Calculated properties

We ran GGA-PBE on LuNi in P6<sub>3</sub>/mmc and found that its V/N is 19.8 Å^3/atom.

We ran r²SCAN on Na<sub>3</sub>Li<sub>3</sub>Sb<sub>2</sub> in P3m1 and found that its electron effective mass m* is 0.37 mₑ.

We ran the learned potential PET-OMATPES, at its own relaxed structure and not DFT's on ZrCrB<sub>4</sub> in Cmmm and found that its MLIP-relaxed volume is 9.02 Å^3/atom, its E<sub>f</sub> (MLIP energies, MLIP-relaxed geometries) is -0.750 eV per atom and its energy relative to competing phases from a machine-learning potential at its own optimized geometries is -5 meV per atom.

When TaW<sub>2</sub>MoC<sub>4</sub> in Pmm2 is calculated with GGA-PBEsol, the Debye temperature (elastic) is 628.3 K.

When K<sub>4</sub>IF<sub>3</sub> in Pm-3m is calculated with GGA-PBE, the bulk elastic modulus is 17 GPa.

When SrCdSn in P6<sub>3</sub>mc is calculated with r²SCAN, the V/N is 29.2 Å^3/atom.

We ran HSEsol on KNa<sub>2</sub>Zn<sub>3</sub>Sb<sub>3</sub> in P-6m2 and found that its magnetization M is 0.00 μB per atom.

We ran GGA-PBE on alpha-sodium metavanadate and found that its V/N is 14.9 Å^3/atom. Experiment gives NaVO3 (Cc) a volume of 13.74 Å³/atom (diffraction).

When α-germanium telluride (ε<sub>biax</sub> = +1% in the (11-20) plane) is calculated with GGA-PBEsol, the V/N is 26.6 Å^3/atom. As measured, unstrained GeTe (Fm-3m) has a volume of 27.27 Å³/atom (diffraction).

We ran r2SCAN, of the electrons alone, at long wavelengths on RbNa5B6O12 in C2 and found that its real part of the refractive index is 1.536 and its optical anisotropy Δn is 0.105.

We ran r²SCAN on Ta3Al2 in P4/mbm and found that its modulus of elasticity in shear is 120 GPa and its E-modulus is 296 GPa.

When Li<sub>4</sub>O(SO<sub>4</sub>) in F-43m (element: O) is calculated with r²SCAN, the average screening-induced shift of the oxygen 1s level is 3.21 eV.

When MnCoRhP in P4/nmm is calculated with r²SCAN, the magnetization M is 1.50 μB per atom.

When NaPCO in R3m is calculated with vdW-DF-C09 (remark: without LO-TO splitting), the highest optical phonon frequency at Γ is 1753 1/cm.

When BaFe<sub>2</sub>O<sub>4</sub> (barium monoferrite) in C2/c is calculated with r²SCAN, the formation energy from the elements is -2.09 eV per atom.

We ran r²SCAN on ZrTi<sub>2</sub>N<sub>3</sub> in P2/m and found that its D(E) averaged from about 0.4 eV below to about 0.4 eV above E<sub>F</sub> is 0.397 states/eV per atom.

We ran r²SCAN on Ba5Mn2Te2F10 in R-3m and found that its r2SCAN saturation magnetization μ_0M_s is 0.00 T.

When AuCu3-type ScGa<sub>3</sub> (ε<sub>biax</sub> = -2.25% in the (111) plane) is calculated with GGA-PBEsol, the calculated energy band gap is 0.00 eV. Measurements on unstrained ScGa3 (Pm-3m) find a band gap of 0 eV (a metal, no gap).

When V4SiSb2 in I4/mcm is calculated with r2SCAN+rVV10, the formation energy from the elements is -0.41 eV per atom.

We ran GGA-PBEsol on Th<sub>3</sub>Al<sub>3</sub>Si in Imm2 and found that its ρ(300 K) for 8 nm × 8 nm wire is 42.7 μΩ·cm.

When PbBi<sub>6</sub>Te<sub>10</sub> in R-3m is calculated with HSE06+D3, the magnetization M is 0.00 μB per atom.

We ran r²SCAN on LiDyO2 in Pnma and found that its formation energy from the elements is -3.20 eV per atom.

We ran r2SCAN+U on Li<sub>2</sub>CrO<sub>2</sub>F in P-3m1 and found that its crystallographic density D<sub>x</sub> is 3.80 g cm⁻³ and its ΔE vs. competing phases is 2 meV per atom.

When CsLiMnTe2 in I-4m2 is calculated with r2SCAN+rVV10, the magnetization M is 0.00 μB per atom.

When Na2GeO3 in Cmc21 is calculated with r²SCAN, the calculated energy band gap is 3.78 eV.

When SnSe<sub>2</sub> (tin diselenide) in R-3m is calculated with r2SCAN+rVV10, the bulk elastic modulus is 31 GPa.

We ran r²SCAN on CaEuNH in R-3m and found that its formation energy from the elements is -0.94 eV per atom.

When BiSiS3 in R-3 is calculated with DD-RSH-CAM with spin-orbit coupling, the calculated energy band gap is 1.40 eV.

We ran r²SCAN on BaTe<sub>3</sub> (barium tritelluride) in Cmcm and found that its minimum ħω_p over polarizations is 0.65 eV, its integrated solar absorptance A<sub>sol</sub> of an optically flat surface is 33 %, its Q<sub>LSP</sub> (−ε′/ε″) at 633 nm is 2.11, its reflectance at 633 nm is 70 % and its visible light transmission (VLT) at 10 nm film thickness is 75 %.

When BiCu<sub>2</sub>O<sub>4</sub> in I4<sub>1</sub>/a is calculated with r2SCAN+rVV10, the magnetization M is 0.00 μB per atom.

We ran PBEsol, at 300 K with vibrations on Cu5ZnAl3 in P-62m and found that its vibrationally corrected PBEsol equilibrium volume at 300 K is 12.89 Å^3/atom.

We ran r²SCAN on AgVWO<sub>6</sub> in Cm and found that its magnetization M is 0.00 μB per atom.